Calculated properties

[r²SCAN+rVV10] C14H18ClNO2 in P-1: calculated band gap = 3.71 eV
[r2SCAN meta-GGA] BiAlRuO₆ in P4₂nm, No. 102, at 600 K: median free path (heat carriers) = 33 nm, median speed (heat carriers) = 3.2 km/s, median lifetime (heat carriers) = 8.0 ps
[r2SCAN meta-GGA] YZr6Sn4 in R-3m: plasma frequency = 3.07 eV, rms Fermi velocity = 3.23 ×10⁵ m/s, resistivity times mean free path = 17.7 ×10⁻¹⁶ Ω m², lowest plasma frequency = 1.87 eV, highest plasma frequency = 3.51 eV, resistivity times mean free path along best axis = 13.9 ×10⁻¹⁶ Ω m²
[r²SCAN shifted to the HSE06 gap] Sr2CrPaS6 in P21/c: calculated onset above band gap = 0.13 eV, onset of direct absorption at 10 per μm = 2.71 eV, direct absorption at 589 nm = 0.00 per μm, efficiency of an ideal solar cell 0.5 μm thick by direct absorption = 10.1 %
[r²SCAN+rVV10] Fm3̄m PtIn₂(110) on a P3̄m1 Rb₂PtC₂(112̄0) substrate: shortest distance across = 2.54 Å, interface dipole = 2.15 eV
[r²SCAN+rVV10] Sr2ZnAs2 in Cmc21, at 300 K: lattice thermal conductivity within one 100 nm grain (a) = 1.7 W/(m K), lattice thermal conductivity within one 100 nm grain (b) = 0.74 W/(m K), lattice thermal conductivity within one 100 nm grain (c) = 1.2 W/(m K)
[DFT (PBEsol)] BaYAgSTe₂ in Cmcm, No. 63: calculated band gap = 0.67 eV
[SCAN] Zn₃P₂S₈ in P4̄n2, No. 118: volume = 21.2 Å³ per atom [experimental value: volume = 21.31 Å³/atom (diffraction)]
[r2SCAN meta-GGA] verbeekite (PdSe₂): volume = 21.0 Å³ per atom [experimental value: PdSe2 (Pbca): volume = 21.20 Å³/atom (diffraction)]
[HSE06 hybrid DFT] Zn₂AuGaTe₄ in I4̄2m, No. 121: calculated band gap = 1.33 eV
[r²SCAN+U] monoclinic TiO in C2/m: calculated band gap = 0.08 eV
[r2SCAN meta-GGA] ordered In₀.₅Al₀.₅S in C2/c, No. 15, on the lattice of InAlSe2 (remark: without LO-TO splitting): top optical phonon = 476 cm⁻¹
[r²SCAN+rVV10] molybdenum(110)–baddeleyite-type hafnium oxide (111) interface: spacing = 1.49 Å
[r2SCAN meta-GGA] Sc6C3Se2 in C2/m: magnetisation = 0.060 T, spin polarisation at Fermi level = -19 %
[HSEsol] GaCl3 in C2/m: calculated band gap = 5.74 eV
[r2SCAN meta-GGA] ThRuAsN in P4/nmm, No. 129: states at the Fermi level = 0.25 per eV per atom